The first ionization energy of niobium is 6.76 eV. The element molybdenum has a first ionization energy of 7.09 eV.